{"formula": "BiFeF6", "sg": "R-3", "xc": "r2SCAN+U shifted to the HSE06 gap", "refractive index at long wavelengths": 1.65, "electronic permittivity": 2.72, "refractive index at 589 nm": 1.68, "birefringence at long wavelengths": 0.017, "birefringence at 589 nm": 0.019, "Abbe number": 29}
{"formula": "CsLiSnSe2", "sg": "C2/m", "xc": "r2SCAN+rVV10 shifted to the HSE06 gap", "computed onset above band gap [eV]": 0.09, "onset of direct absorption at 10 per μm [eV]": 3.06, "direct absorption at 589 nm [per μm]": 1.5, "efficiency of an ideal solar cell 0.5 μm thick by direct absorption [%]": 20.9}
{"formula": "KReCl6", "sg": "R-3", "xc": "PBEsol", "net moment [μB/atom]": 0.25}
{"formula": "Cs2RbInF6", "sg": "Fm-3m", "xc": "r2SCAN shifted to the HSE06 gap", "onset of direct absorption at 10 per μm [eV]": 8.62, "direct absorption at 589 nm [per μm]": 0.00, "efficiency of an ideal solar cell 0.5 μm thick by direct absorption [%]": 0.0}
{"formula": "Y5In2O2", "sg": "Imma", "xc": "r2SCAN", "computed band gap [eV]": 0.00}
{"formula": "BaRhAuP", "sg": "P4/nmm", "xc": "r2SCAN", "reflectance (450 nm) [%]": 35, "reflectance (550 nm) [%]": 44, "reflectance (633 nm) [%]": 43, "reflectance (650 nm) [%]": 45}
{"formula": "ZrTi2AuN", "sg": "P4/mmm", "xc": "r2SCAN", "mean field temperature [K]": 185, "magnon bandwidth [meV]": 243}
{"formula": "La4Ni3Pd", "sg": "Pmm2", "xc": "r2SCAN", "energy of formation [eV/atom]": -0.40}
{"formula": "HfB2O5", "sg": "P21/c", "xc": "r2SCAN, harmonic", "top of the phonon spectrum by r2SCAN [cm⁻¹]": 1317, "lowest phonon among the waves that double the cell (negative if imaginary) by r2SCAN [cm⁻¹]": 76, "ratio of the lowest phonon gap's upper edge to its lower (1 if there is no gap) by r2SCAN": 1.01, "harmonic heat capacity per volume at 298 K by r2SCAN [MJ/(m³·K)]": 2.662}
{"formula": "CuCdGaS3", "sg": "Cm", "xc": "r2SCAN", "field gradient Vzz (Cu) [×10²¹ V/m²]": 2.07, "field gradient's asymmetry (Cu)": 0.51, "quadrupole coupling size (Cu) [MHz]": 11.0, "highest NQR line (Cu) [MHz]": 5.74, "field gradient Vzz (Cd) [×10²¹ V/m²]": -4.27, "field gradient's asymmetry (Cd)": 0.01}
{"formula": "columbite CoNb2O6", "experiment": "volume = 11.32 Å³/atom (diffraction)", "xc": "PBE", "volume [Å³/atom]": 11.5}
{"formula": "Ca3Ge(SO4)2(OH)6·3H2O", "sg": "P63/mmc", "xc": "r2SCAN", "bulk modulus [GPa]": 57}
{"formula": "MgZnMo2N4", "sg": "Pm", "xc": "r2SCAN", "density [g/cm³]": 7.17, "energy above competing phases [meV/atom]": 24, "cohesive energy [eV/atom]": 4.93}
{"formula": "Ag2CdSnS4", "sg": "Pmn21", "case": "conduction electrons", "xc": "HSE06+SOC", "highest power factor over relaxation time (300 K) [×10¹⁰ W/(m K² s)]": 1.6, "highest power factor over relaxation time (600 K) [×10¹⁰ W/(m K² s)]": 4.5, "highest power factor over relaxation time (900 K) [×10¹⁰ W/(m K² s)]": 8.0}
{"formula": "HfVCo4", "sg": "F-43m", "xc": "r2SCAN", "net moment [μB/atom]": 1.19}
{"formula": "YNi4Ag", "sg": "F-43m", "xc": "r2SCAN", "states at the Fermi level [per eV per atom]": 0.76}
{"formula": "La2PdPt", "sg": "R-3m", "xc": "r2SCAN", "colour CIELAB (L*)": 80, "colour CIELAB (a*)": 17, "colour CIELAB (b*)": 20, "colour CIELAB (C*)": 27}
{"formula": "perovskite RbCuF3", "sg": "I4/mcm", "xc": "r2SCAN", "mean electron mass [m_e]": 3.40}
{"formula": "BaYAgTe2S", "sg": "Cmcm", "case": "at 600 K", "xc": "r2SCAN+rVV10", "lattice thermal conductivity [W/(m K)]": 0.98, "isotopically pure lattice thermal conductivity [W/(m K)]": 0.98, "lattice thermal conductivity in 100 nm grains [W/(m K)]": 0.80, "lattice thermal diffusivity [mm²/s]": 0.69, "isochoric heat capacity [MJ/(m³ K)]": 1.42, "heat capacity weighted anharmonic linewidth percent of frequency": 6.2}
{"formula": "AlHCl4", "sg": "C2/c", "xc": "r2SCAN+rVV10", "mean Bader charge (Al) [e]": 2.47, "mean Bader charge (H) [e]": 0.43, "mean Bader charge (Cl) [e]": -0.73}
{"formula": "SrLa2B18", "sg": "P4/mmm", "xc": "r2SCAN", "width of hyperbolic range [eV]": 0.00, "mean interband ε2 from 800 to 2500 nm": 6.8}
{"formula": "K2Mg2SbP", "sg": "P21/m", "case": "2 + 2 superlattice", "xc": "PBEsol", "volume [Å³/atom]": 28.0}
{"formula": "Y2MgPd3Al4", "sg": "P-4m2", "xc": "r2SCAN", "width of hyperbolic range [eV]": 0.00, "mean interband ε2 from 800 to 2500 nm": 36}
{"formula": "HfRu2In", "sg": "Fm-3m", "xc": "PBEsol", "remark": "without LO-TO splitting", "top optical phonon [cm-1]": 192}
{"formula": "Sc3Pd7", "sg": "C2/m", "xc": "r2SCAN", "colour CIELAB (L*)": 77, "colour CIELAB (a*)": -1, "colour CIELAB (b*)": -1, "colour CIELAB (C*)": 1}
{"formula": "BaCuScSe3", "sg": "Cmcm", "xc": "HSE06", "computed least direct gap [eV]": 1.75, "computed band gap with spin-orbit coupling [eV]": 1.41}
{"formula": "Pd2Au5In4", "sg": "P2/m", "xc": "r2SCAN", "electrons per atom (filled shells, Pd 4d)": 9.4, "band centre from the Fermi level (filled shells, Pd 4d) [eV]": -3.28, "electrons per atom (filled shells, Au 5d)": 9.7, "band centre from the Fermi level (filled shells, Au 5d) [eV]": -4.62, "electrons per atom (filled shells, In 5s)": 1.1, "band centre from the Fermi level (filled shells, In 5s) [eV]": -6.44}
{"formula": "CsKSnI4", "sg": "I4mm", "xc": "r2SCAN+rVV10", "hole mass (in the ab plane) [m_e]": 0.089}
{"formula": "Na3InCl6", "sg": "P-31c", "case": "conduction electrons", "xc": "r2SCAN+SOC", "Seebeck coefficient at 900 K (doping 1e+18 per cm³) [μV/K]": -605, "Seebeck coefficient at 900 K (doping 1e+19 per cm³) [μV/K]": -407, "Seebeck coefficient at 900 K (doping 1e+20 per cm³) [μV/K]": -214}
{"formula": "Rb3U3GeSe8", "sg": "R-3m", "xc": "r2SCAN+rVV10", "spin polarisation of current [%]": 100}
{"formula": "Rb2NpSe3", "sg": "C2/m", "xc": "r2SCAN+rVV10", "elastic constant (C46) [GPa]": 8.4}
{"formula": "SiTeS4", "sg": "P1", "xc": "r2SCAN+rVV10", "computed least direct gap [eV]": 0.60}